When Y2NiOsC4 (Pmm2) is calculated with r²SCAN, the magnetization M is 0.00 μB per atom.
When ordered Sn0.25Ge0.75O2 (Immm, no. 71) is calculated with PBEsol, the calculated energy band gap is 1.18 eV.
We ran r²SCAN on vacancy-ordered double perovskite Rb2WCl6 (Fm-3m) and found that its volume is 27.4 A^3/atom. Experimentally, it has a volume of 27.42 Å³/atom (293 K, diffraction).
When Be5Pd (F-43m, no. 216) is calculated with LDA, the Poisson's ratio ν_H in the Hill approximation is 0.155, the polycrystalline longitudinal sound velocity is 8.548 km s⁻¹, the polycrystalline transverse sound velocity is 5.462 km s⁻¹ and the Debye temperature (elastic) is 874.1 K.
When Fe5B2P (I4/mcm, no. 140) is calculated with r²SCAN, the ΔH_f is -0.30 eV/atom.
We ran r2SCAN, averaged at 300 K on wolframite-type indium orthovanadate and found that its avg. m_h* is 1.65 m₀.
We ran PBE on lithium hexafluororhodate(IV) (P42/mnm, no. 136) and found that its calculated energy band gap is 0.00 eV.
When Mg6Al6Ge4S19 (Pm) (gap: HSE06, wavelength: 589, thickness: 500) is calculated with r2SCAN+rVV10 with independent particles and HSE06's gap, the polarization anisotropy of the absorption onset is 0.53 eV, the absorption coefficient at 589 nm is 0.00 per μm, the maximum theoretical power conversion efficiency (PCE) of a solar absorber layer 500 nm thick is 6.5 % and the ion-clamped dielectric constant within the independent-particle approximation (IPA) is 5.47.